We ran r2SCAN on Ir7Rh4Ni [P-1] and found that its Ni-site Vzz is -1.01 ×10²¹ V/m², its magnitude of CQ(Ni) is 3.94 MHz and its max. NQR freq. (Ni) is 1.99 MHz.
We ran r2SCAN+rVV10 on SnGe2Te3 [Immm] and found that its Sn-site Vzz is -3.08 ×10²¹ V/m² and its electric field gradient asymmetry η at the germanium nucleus is 0.00.
We ran r2SCAN on PtY8Se4S3 [R-3m] and found that its S-site Vzz is -1.76 ×10²¹ V/m², its electric field gradient asymmetry η at the sulfur nucleus is 0.56, its magnitude of CQ(S) is 2.95 MHz and its max. NQR freq. (S) is 1.55 MHz.
We ran r2SCAN on RuSrO3 [Cmcm] and found that its Sr-site Vzz is 6.55 ×10²¹ V/m², its electric field gradient asymmetry η at the strontium nucleus is 0.22, its magnitude of CQ(Sr) is 48.3 MHz, its max. NQR freq. (Sr) is 8.02 MHz, its Ru-site Vzz is 12.5 ×10²¹ V/m² and its electric field gradient asymmetry η at the ruthenium nucleus is 0.10.
We ran r2SCAN on BaAg3Au2 [P6/mmm] and found that its Ba-site Vzz is 12.3 ×10²¹ V/m², its electric field gradient asymmetry η at the barium nucleus is 0.00, its magnitude of CQ(Ba) is 70.2 MHz, its max. NQR freq. (Ba) is 35.1 MHz, its Ag-site Vzz is 12.0 ×10²¹ V/m² and its electric field gradient asymmetry η at the silver nucleus is 0.35.
When ZnMgSr6 [I4/mmm] is calculated with r2SCAN, the Mg-site Vzz is 0.04 ×10²¹ V/m², the Zn-site Vzz is 1.35 ×10²¹ V/m², the electric field gradient asymmetry η at the zinc nucleus is 0.00, the magnitude of CQ(Zn) is 3.98 MHz and the max. NQR freq. (Zn) is 1.20 MHz.
We ran r2SCAN+U on MnBiTeO6 [P21/c] and found that its Bi-site Vzz is -14.1 ×10²¹ V/m², its electric field gradient asymmetry η at the bismuth nucleus is 0.21, its magnitude of CQ(Bi) is 143 MHz, its max. NQR freq. (Bi) is 23.8 MHz, its Mn-site Vzz is -3.78 ×10²¹ V/m² and its electric field gradient asymmetry η at the manganese nucleus is 0.66.
When RbCaN3H6 [C2/c] is calculated with r2SCAN, the Rb-site Vzz is 6.73 ×10²¹ V/m², the electric field gradient asymmetry η at the rubidium nucleus is 0.18, the magnitude of CQ(Rb) is 21.7 MHz, the max. NQR freq. (Rb) is 10.9 MHz, the Ca-site Vzz is -2.96 ×10²¹ V/m² and the electric field gradient asymmetry η at the calcium nucleus is 0.37.
When 3R-AlCuO2 is calculated with r2SCAN, the Cu-site Vzz is -7.53 ×10²¹ V/m², the electric field gradient asymmetry η at the copper nucleus is 0.00, the magnitude of CQ(Cu) is 40.0 MHz, the max. NQR freq. (Cu) is 20.0 MHz, the Al-site Vzz is 0.96 ×10²¹ V/m² and the electric field gradient asymmetry η at the aluminum nucleus is 0.00. Measurements on it find a quadrupole coupling of 56.24 MHz (for Cu, for ⁶³Cu, at 298 K, by nuclear quadrupole resonance).
When HfTl2I2Br4 [C2/m] is calculated with r2SCAN+rVV10, the I-site Vzz is 16.6 ×10²¹ V/m², the electric field gradient asymmetry η at the iodine nucleus is 0.08, the magnitude of CQ(I) is 276 MHz, the max. NQR freq. (I) is 82.8 MHz, the Br-site Vzz is 10.1 ×10²¹ V/m² and the electric field gradient asymmetry η at the bromine nucleus is 0.26.
We ran r2SCAN on TaInMg2N4 [I-42m] and found that its N-site Vzz is 3.28 ×10²¹ V/m², its electric field gradient asymmetry η at the nitrogen nucleus is 0.23, its magnitude of CQ(N) is 1.62 MHz and its max. NQR freq. (N) is 1.31 MHz.
We ran r2SCAN on PbAgTb [P63mc] and found that its Ag-site Vzz is 1.03 ×10²¹ V/m², its electric field gradient asymmetry η at the silver nucleus is 0.00, its Pb-site Vzz is 12.6 ×10²¹ V/m² and its electric field gradient asymmetry η at the lead nucleus is 0.00.